W6Co6Si in R-3m was studied in r2SCAN meta-GGA, where its density equals 15.11 g/cm³, its cohesive energy equals 6.28 eV/atom and its states at Fermi level equals 0.59 per eV per atom.
Within DFT (PBEsol), B2 ScRu in Pm-3m ((001) biaxial strain, ε = +1%) is found to have a lowest optical phonon at the zone centre (negative if imaginary) of 212.4 cm⁻¹.
Mg3In in I4/mmm was studied in DFT (PBEsol), where its formation energy equals -0.1 eV/atom.
Within r2SCAN meta-GGA, half-Heusler UNiSn is found to have a largest atomic moment of 1.94 μB, a magnetisation of 0.00 T, a size of the spin polarisation at Fermi level of 0.0 % and a lead of parallel spins over the best other order of -27.5 meV per magnetic atom.
Within DFT-LDA, AlB2P2As in I-4m2 (+0.5% uniaxial strain along [001]) is found to have a calculated smallest direct gap of 0.639 eV.
Within r2SCAN meta-GGA, Rh4Al3 in R-3 (remark: the magnetic order is undecided) is found to have a largest atomic moment of 0.32 μB, a magnetisation of 0.05 T, a size of the spin polarisation at Fermi level of 22 % and a lead of parallel spins over the best other order of 2 meV per magnetic atom.
GaAlN2 in P3m1 (+2% biaxial strain in the (11-20) plane, other dimensions held) was studied in PBE+D3, where its electron effective mass equals 0.21 m_e.
rock-salt NbC in Fm-3m (+1.6% equibiaxial strain in (111), other strain components zero) was studied in DFT (PBEsol), where its resistivity times mean free path, ρλ (in the basal plane) equals 7.331 10⁻¹⁶ Ω m², its resistivity times mean free path, ρλ (along c) equals 7.099 10⁻¹⁶ Ω m², its energy relative to the unstrained cell equals 12.86 meV/atom and its mean in-plane stress, positive in tension equals 11.25 GPa.
pyrite FeS2 in Pa-3 (temperature: 300, carriers: holes, doping: 19) was studied in r2SCAN meta-GGA, where its rate at which polar phonons scatter holes in the pure crystal at 300 K equals 6.7 per ps, its holes' deformation potential equals 0.3 eV and its electronic permittivity, as AMSET was given it equals 15.1.
Within r2SCAN+rVV10, FrIF in I4/mmm is found to have a volume of 35 Å³/atom.
Within DFT (PBEsol), Mg3P2 in P-3m1 is found to have a density of 2.332 g/cm³, a mean distance to the nearest neighbour of 2.579 Å, a lattice constant a of 4.137 Å, a lattice constant c of 6.481 Å and a mean distance from the P site to its 7 nearest neighbours of 2.671 Å. As measured, Mg3P2 (Ia-3) has a density of 2.055 g/cm³.
Within r2SCAN+rVV10, CsSi4(SeH)3Se7 in P1 is found to have a shear modulus of 6.6 GPa and a Young's modulus of 16.5 GPa.
Within DFT (PBE), YNb3O6 in P-62m is found to have a formation energy of -2.7 eV/atom.
A 2D sheet of PtS2 in P-3m1 (2 ML) was studied in r2SCAN+rVV10 (remark: doubtful: it includes the strain energy of another functional's geometry), where its cleavage energy equals 0.3 J/m2.
Within PBEsol+D3, the neutral P vacancy (V_P) (site 2 of 2) in In3P2As in P3m1 (24-atom supercell, elemental reference states) (remark: doubtful: it includes the strain energy of another functional's geometry) is found to have a formation energy of 2.3 eV.
KH in Fm-3m was studied in PET-OMAD-S (machine-learned potential), where its shear modulus (Hill average) equals 10.78 GPa, its Young's modulus (Hill average) equals 25.77 GPa, its elastic constant C11 equals 30.99 GPa, its elastic constant C12 equals 5.65 GPa, its elastic constant C44 equals 9.67 GPa and its Poisson's ratio (Hill average) equals 0.195.
Within rev-vdW-DF2, the neutral S vacancy (V_S) (site 1 of 2) in MnPS3 in C2/m (supercell of 30 atoms) is found to have a net spin moment of the cell of 0.000 μB and a largest spin moment on one atom of 4.143 μB.
zinc-blende AlP was studied in DFT (PBEsol), where its volume equals 20 Å³/atom.
Within HSE06 hybrid DFT, BeSbHBO4(OH) in P1 is found to have a calculated least direct gap of 5.30 eV.
Within r2SCAN+rVV10, NaZnScTe3 in Cmcm is found to have a density-of-states mass of the electrons of 1.03 mₑ, an electron mass in the lightest direction of 0.30 mₑ, an electron mass in the heaviest direction of 2.54 mₑ, an electrons' distance to the next band at their edge of 0.20 eV, a density-of-states mass of the holes of 1.14 mₑ and a hole mass in the lightest direction of 0.27 mₑ.
PbPd3O4 in Pm-3n was studied in DFT (PBE), where its bulk modulus equals 153 GPa.
A 2D sheet of BiSbTe3 in P2/m (2 ML) was studied in MACE-MPA-0 (machine-learned potential) (remark: doubtful: it includes the strain energy of another functional's geometry), where its cleavage energy equals 0.1 J/m2.
CsBr2Cl in Pmn21 was studied in DD-r2SCANH with spin-orbit coupling, where its calculated band gap equals 4.7 eV.
TiGeSb in P4/nmm was studied in r2SCAN+rVV10, where its magnetic moment equals 0.0 μB/atom.
Within r2SCAN meta-GGA, CsCrCl3 in I4/mmm is found to have a density of 1.21 g/cm³, an energy above competing phases of 329 meV/atom and a cohesive energy of 3.10 eV/atom.
A 2D sheet of AgP2VSe6 in C2 (2 ML) was studied in r2SCAN+D3(BJ) (remark: doubtful: the reference from which the result counts may be unsound), where its cleavage energy equals 0.2 J/m2.
LaCuSe2 in R-3m was studied in MACE-MPA-0 (machine-learned potential), where its volume equals 34 Å³/atom. When LaCuSe2 (P21/c) is measured, the volume is 23.06 Å³/atom (diffraction).
Within r2SCAN meta-GGA, Zr4RuP in P4/mcc is found to have a calculated band gap of 0.0 eV.
BaGdSb in I4/mmm was studied in r2SCAN+rVV10, where its volume equals 36 Å³/atom.
Within r2SCAN+rVV10, AlSiCN in P3m1 (remark: without LO-TO splitting) is found to have a highest zone-center phonon of 805 cm-1.
Within DFT (PBE), HfZrCO in P4/mmm is found to have a lowest optical phonon at the zone centre (negative if imaginary) of 157.2 cm⁻¹.
Within r2SCAN meta-GGA, Cs2RbYI6 in Fm-3m is found to have a magnetic moment of 0.0 μB/atom.